r²SCAN+U predicts that orthorhombic CsLuNiO₃ [Cmcm, orthorhombic] has an enthalpy of formation of -2.30 eV atom⁻¹.
r²SCAN+U predicts that juangodoyite Na2Cu(CO3)2 [P21/c] has an energy above the ground-state hull of 0.0 meV atom⁻¹ and a ρ of 3.01 g/cc. In the lab, it shows a density of 2.984 g/cm³ (juangodoyite, powder, calculated from X-ray cell).
HSE06 predicts that orthorhombic BrNZr [Pmmn, orthorhombic] has a computed Eg of 2.88 eV.
G0W0 from r²SCAN gives hexagonal BaGa₂O₄ [P6₃22, hexagonal] a computed QP gap at the G0W0 level of 5.66 eV.
r2SCAN gives antiperovskite NNd₃Tl a bulk elastic modulus of 81 GPa.
r2SCAN predicts that Ti2NbFe9 [R-3m] has a magnitude of e²qQ/h at the Nb site of 68.8 MHz and a frequency of the uppermost Nb NQR line of 11.5 MHz.
PET-OMAD-S (machine-learned potential) gives monoclinic Au₆In [C2/m, monoclinic] a Debye temperature from elastic constants of 137.5 K.
r²SCAN+rVV10 and r²SCAN predicts that BiTeI [P3m1] has a main Raman peak position of 109 cm^-1, a strongest Raman peak area as % of total spectral area of 46, a scattering efficiency per unit path length and solid angle of the strongest Raman peak of 17000 ×10⁻⁹ per cm per sr, a total Raman scattering efficiency of 36000 ×10⁻⁹ per cm per sr and a mean optical dielectric constant of 10.47. When it is measured, the electronic permittivity is 19 (in the basal plane).
LAK predicts that cubic O₂Ru [Pa3̄, cubic] has a bulk elastic modulus of 258 GPa. As measured, it has a bulk modulus of 399 GPa (cubic Pa-3).
r2SCAN predicts that tetragonal KMnP [P4/nmm, tetragonal] (absolute temperature 300 K) has a phonon frequency at which cumulative κ_lat reaches 50% of the total of 63 cm^-1 and a phonon frequency at which cumulative κ_lat reaches 90% of the total of 125 cm^-1.
r²SCAN+U gives trigonal InLiMo₃O₈ [P3m1, trigonal] an energy spacing of the two uppermost valence bands of 0.00 eV.
r2SCAN predicts that tetragonal Ba₂Cu₃GaSn₄ [P4̄m2, tetragonal] has a density of states at the Fermi energy of 0.38 per eV per atom.
r2SCAN predicts that tetragonal AlCa₂F₁₃Li₉N [I4mm, tetragonal] has an energy relative to competing phases of 37 meV atom⁻¹.
r2SCAN predicts that BaMg3TiN4 [Cm] has an elastic modulus c46 of -3.7 GPa.
PBEsol predicts that tetragonal CaGe₂PtZn [I4̄m2, tetragonal] (remark: doubtful: the cell is unstable against strain in DFT) has a bulk elastic modulus of 92 GPa.
HSE06 predicts that rhombohedral AlAsSZn [R3m, rhombohedral] has a computed smallest direct gap of 2.284 eV.
r²SCAN+rVV10 gives BaCuScTe2Se [Cmcm] (at 300 K) a third- to second-order force ratio F3/F2 in percent at classical thermal displacements of 21, a four-phonon scattering as a percentage of all scattering of heat-carrying phonons of 10 and a percentage contribution of tunneling to thermal conductivity of 8.
r²SCAN+rVV10 gives orthorhombic I₃RbYb [Pnma, orthorhombic] an avg. Bader vol. (Rb) of 29.7 Å3, an avg. Bader vol. (Yb) of 18.0 Å3 and an avg. Bader vol. (I) of 51.2 Å3.
r2SCAN predicts that monoclinic CuHoO₈W₂ [P2/c, monoclinic] (remark: 4f levels left out) has an energy above the ground-state hull of 16 meV atom⁻¹, a ρ of 8.31 g/cc and a ΔHf (incl. SOC) of -2.455 eV atom⁻¹.
r2SCAN predicts that monoclinic FeP₆Pd [C2/m, monoclinic] has a C_abs/V of a small sphere in water (400–700 nm) of 6.3 μm²/μm³ and a C_abs/V of a small sphere in water (700–1350 nm) of 1.2 μm²/μm³.
r2SCAN predicts that trigonal Hf₂N₃Y [P3̄m1, trigonal] has an average DOS within approximately ±0.2 eV of the Fermi level of 0.239 states/eV per atom, a Drude plasma energy ħω_p averaged over directions of 6.769 eV, an in-plane Drude plasma frequency of 6.776 eV, an unscreened plasma frequency along c of 6.755 eV, a direction-averaged ρλ of 10.58 10⁻¹⁶ Ω m² and a ρ0λ within the basal plane of 10.30 10⁻¹⁶ Ω m².
HSE06 predicts that orthorhombic CdGeTe₂ [Pnma, orthorhombic] has a computed Eg of 1.81 eV.
r2SCAN predicts that hexagonal CaO₃Pt [P6₃22, hexagonal] has a mean atomic volume of 13.8 A^3/atom. In the lab, CaO3Pt (Cmcm) shows a volume of 11.40 Å³/atom (diffraction).
HISS gives rhombohedral Ge₃La₂S₆ [R3m, rhombohedral] an average DOS within approximately ±0.4 eV of the Fermi level of 0.207 states/eV per atom.